DFT results

Within DFT (r2SCAN), europium(III) fluoride [P-3m1] is found to have a V/N of 15.5 Å3/atom. Experimentally, EuF3 (Pnma) has a volume of 12.74 Å³/atom (diffraction). Within DFT (r2SCAN), MgPd5Al2 [Pbam] is found to have a V/N of 14.6 Å3/atom.